monoclinic Sn₂Zn₂SbAs₃ in C2 by HSE06 + SOC → undoped Seebeck coefficient (300 K) -518 μV/K, undoped Seebeck coefficient (600 K) -281 μV/K, undoped Seebeck coefficient (900 K) -192 μV/K
tetragonal TaSiTe in P4/nmm, neutral antisite Si on the Te sublattice (Si_Te), 24-site supercell, all Δμ = 0 relative to the elemental phases by r2SCAN+rVV10 → defect formation energy 1.5 eV
cubic MnCaNaH₆ in F4̄3m by r2SCAN → energy of formation -0.3 eV per atom
Ca2Cu6P5 in I4/mmm, -1.6% biaxial strain in the (001) plane by LDA → density of states within about 0.4 eV of the Fermi level 0.215 states/eV per atom
tetragonal lithium hexafluorotitanate (Li₂TiF₆) in P4₂/mnm by r2SCAN → distance to the next valence band 0.04 eV
W₆₈Fe₁₆Mo₁₆ metallic glass by r2SCAN (remark: a learned potential made the glass; some cells are partly ordered) → density 15.9 g/cm³
monoclinic vanadyl molybdate (VMoO₅) in Cm by r2SCAN+U and HSE06 → elastic constant (C44) 48.0 GPa, elastic constant (C55) 51.2 GPa, elastic constant (C66) 55.7 GPa, elastic constant (C15) -33.5 GPa, elastic constant (C25) 11.5 GPa, elastic constant (C35) -33.9 GPa
a-Sb₅₅Se₁₈Te₁₆Ga₁₁ by r2SCAN+rVV10 (remark: a learned potential made the glass; its conductivities tend to be high) → Cahill-Pohl minimum thermal conductivity at 300 K 0.29 W/(m K), Cahill-Pohl minimum thermal conductivity at high temperature 0.30 W/(m K), longitudinal speed of sound 2.54 km/s, transverse speed of sound 1.40 km/s
monoclinic Sc₂CeCs₂Se₆ in C2/m by r2SCAN+rVV10 → volume 32 Å³ per atom
rhombohedral B₇O₃N₅ in R3m by DD-RSH-CAM → theoretical band gap 5.7 eV
cubic AlAgPdHf in F4̄3m by MACE-MPA-0 (machine-learned potential) → lowest optical phonon at the zone centre (negative if imaginary) 88.96 cm⁻¹
SrAlGe in P-6m2, (10-10) surface, ending in half a plane of Sr over Al and, on the other side, ending in half a plane of Sr over Ge by r2SCAN → mean surface energy 0.90 J/m², mean tensile surface stress averaged over directions 0.5 N/m
rhombohedral W₂Ag₃Na₃O₆F₆ in R3̄, S replacing F (S_F), in equilibrium with the host's decomposition products by r2SCAN with HSE06 band edges (remark: further charges may be stable) → formation energy with Fermi level at valence band top (charge 0) 6.36 eV, formation energy with Fermi level at valence band top (charge -1) 8.06 eV
orthorhombic Ga₅AgCa₂ in Cmcm by PBEsol → elastic Debye temperature 301.7 K
cubic Mo₅MgTe₈ in F4̄3m by PBEsol → lowest optical phonon at the zone centre (negative if imaginary) 43.30 cm⁻¹
tetragonal IrOs₃Ta₁₂ in I4/mmm by PBEsol → density of states within about 0.4 eV of the Fermi level 0.560 states/eV per atom
WNi4Pt5 in P4/mmm by r2SCAN → sizes of spin moments (with spin-orbit coupling, Ni) 0.90 μB
inverse spinel nickel aluminate in P4₁22 by r2SCAN+U and HSE06 → highest polar longitudinal frequency 855 cm-1
ZrSi2 in Cmcm, -3% biaxial strain in the (001) plane by OFR2 → volume 16 Å³ per atom [experiment: unstrained ZrSi2 (Cmcm): volume 16.79 Å³/atom (diffraction)]
tetragonal PtCuW₂ in P4/mmm by SOGGA → energy of formation 0.1 eV per atom
Na2NiPtO4 in P2/m by r2SCAN+U shifted to the HSE06 gap → theoretical onset above band gap 0.58 eV, onset of direct absorption at 10 per μm 4.12 eV, direct absorption at 589 nm 0.00 per μm, efficiency of an ideal solar cell 0.5 μm thick by direct absorption 2.6 %
monoclinic Ag₂Ca₅ in C2/c by r2SCAN → theoretical band gap 0.0 eV
tetragonal Li₂KCsSe₂ in P4mm by r2SCAN+rVV10 shifted to the HSE06 gap → refractive index at 589 nm (across c) 2.09, refractive index at 589 nm (along c) 2.12
monoclinic CaSeF₆ in C2/m by r2SCAN → median energy of the optical transitions 9.073 eV